DFT results

* ordered MgSiAs0.5P1.5 [C2, No. 5]: DFT-r2SCAN shear modulus 36 GPa, modulus of elasticity in tension 94 GPa
* UMg3N4 [I4/mmm, No. 139]: DFT-r2SCAN atomic volume 11 Å³ per atom
* Th4Ge3N2 [C2/m, No. 12]: DFT-r2SCAN interband ε2 at 0.5 eV 25, interband ε2 at 0.75 eV 24, interband ε2 at 1 eV 14, interband ε2 at 1.25 eV 14, interband ε2 at 1.5 eV 16, interband ε2 at 2 eV 14
* zinc blende ZnS, interstitial cobalt (Co_{i}) diffusion, singly positive, unpaired electrons: 2: DFT-r2SCAN Em (3D) 0.59 eV
* Te2S5 [P2/c, No. 13]: r²SCAN+rVV10 atomic volume 27 Å³ per atom
* WSe2 on PbI2: r²SCAN+rVV10 areal binding energy 11.8 meV Å⁻², interlayer separation 3.65 Å, interfacial dipole 0.0423 eV
* Ce2LaTl3Se6 [C2/m, No. 12]: r²SCAN+rVV10 average Bader charge of Tl 0.56 e, average Bader charge of La 1.83 e, average Bader charge of Ce 1.79 e, average Bader charge of Se -1.18 e
* antifluorite sodium selenide, point defect Cl_{Se}: DFT-HSE06 ε(+/0) − Ev 2.96 eV, Ec − ε(+/0) 0.09 eV
* Sn6Tl6MgCs6 [R-3, No. 148], (12-32)-oriented surface: DFT-r2SCAN (remark: may be polar) surface energy γ 0.2 J/m^2
* Ag2CuSe2O6 [C2/m, No. 12]: r²SCAN+U+rVV10 electron occupation of the 4d subshell per silver atom 9.9, centre of gravity of the occupied Ag 4d states with respect to the top of the valence band -1.89 eV, electron occupation of the 3d subshell per copper atom 9.2, centre of gravity of the occupied Cu 3d states with respect to the top of the valence band -4.04 eV, electron occupation of the 4p subshell per selenium atom 2.1, centre of gravity of the occupied Se 4p states with respect to the top of the valence band -5.61 eV
* In2Cu2SiS6 [Cc, No. 9]: r²SCAN + SOC (remark: The undoped crystal's own electrons and holes change the coefficient by 10 μV/K or more up to 10¹⁸ per cm³ at 600 K and up to 10¹⁹ at 900 K, and the second set's often at heavier doping and lower temperature too. Those values, of which some even have their sign reversed, hang on the gap, and on giving electrons and holes the same relaxation time. r2SCAN usually makes a gap too narrow. HSE06 gives these bands a gap of 1.69 eV) intrinsic conductivity normalised by the relaxation time τ at 600 K 0.0038 ×10¹⁸ per Ω m s, intrinsic conductivity normalised by the relaxation time τ at 900 K 0.088 ×10¹⁸ per Ω m s
* CuAu-ordered CuAlSe2 [P-4m2]: r²SCAN+rVV10 Cu-projected ⟨ωph⟩ 112 cm^-1, Al-projected ⟨ωph⟩ 288 cm^-1, Se-projected ⟨ωph⟩ 146 cm^-1
* Ni5Sr6O15 [R32, No. 155]: r²SCAN+U and HSE06 ν of the strongest IR band 569 cm^-1, intensity of the strongest infrared line 2362 km/mol, total integrated IR intensity 14503 km/mol, highest polar longitudinal optical phonon frequency 697 cm^-1
* InFe2Mn [P4/mmm, No. 123]: DFT (LDA) (remark: without LO-TO splitting) ω_max(Γ) 290 cm^-1
* AgMg2InTe4 [I-42m], (101) surface, ending in half a plane of Ag over Te, from the bulk band edges: DFT-HSE06 surface electron affinity 3.8 eV
* In2VTi3Hf2C2 [Fmmm, No. 69]: vdW-DF2 atomic volume 17 Å³ per atom
* SrLa2F8 [Cm]: DFT-r2SCAN (remark: elastically unstable) calculated density 5.06 g/cm^3
* Mg5Ge3 [I4/mcm, No. 140]: DFT-r2SCAN elastic modulus c11 95.6 GPa, elastic modulus c12 57.6 GPa, elastic modulus c13 31.3 GPa, elastic modulus c33 74.7 GPa, elastic modulus c44 13.9 GPa, elastic modulus c66 46.6 GPa
* GaZrY [P4/nmm, No. 129]: DFT-r2SCAN local magnetic moment on Zr 0.09 μB
* P-3m1 Ta2C(01-11) on Pnma YScO3(001): r²SCAN+rVV10 shortest interatomic distance across the interface 1.98 Å, interfacial dipole 1.69 eV
* CrMoW [P3m1, No. 156]: DFT-r2SCAN net magnetization 0.1 μ_B/atom
* CH6GeI3N3 [P21/c]: r²SCAN+rVV10 atomic volume 18 Å³ per atom; vs experimental value: volume = 18.71 Å³/atom (293 K, diffraction)
* WMo5 [P4/mmm, No. 123]: GAM atomic volume 16 Å³ per atom
* L10 PtZn: DFT-PBEsol lowest zone-center optical phonon frequency (negative if imaginary) 159.8 cm^-1
* CdPbSTe [R3m, No. 160], under biaxial strain of -1.5% in the (0001) plane: DFT-HSE06 atomic volume 27 Å³ per atom
* PtCa2O4 [Cmmm, No. 65], under 12 GPa: DFT-r2SCAN electron effective mass m* 1.08 m0
* La6Sb3AsS2 [C2/m]: r²SCAN+rVV10 atomic volume 31 Å³ per atom
* HfScTe4 [P2/m, No. 10]: DFT (LDA) density of electronic states g(E) within roughly 0.4 eV on either side of the Fermi level 0.400 states/eV per atom
* ordered Sc0.25Ga0.75N [Cm, No. 8], point defect N_{Ga}, at (0.5, 0, 0.49), Wyckoff 2a: DFT-HSE06 (remark: further charges may be stable) no-phonon line energy for electron trapping by the defect in charge state +1 1.74 eV, structural relaxation energy after a defect of charge +1 captures an electron 1.34 eV, average phonon energy for electron capture in charge state +1 32 meV, lower bound on the Huang–Rhys factor S for electron capture in charge state +1 41.8, classical activation energy for non-radiative electron capture by a centre of charge +1 0.03 eV
* LiPtBi2 [P-3m1]: DFT-r2SCAN ρλ figure of merit along the worst transport axis 29.5 ×10⁻¹⁶ Ω m²
* Ga13Nb5 [Cmmm, No. 65]: DFT-r2SCAN spectral reflectance R(λ) at 450 nm 51 %, spectral reflectance R(λ) at 550 nm 48 %, spectral reflectance R(λ) at 633 nm 50 %, spectral reflectance R(λ) at 650 nm 50 %
* C15 Laves phase Ir2Ce: HSE06+D3 net magnetization 0.0 μ_B/atom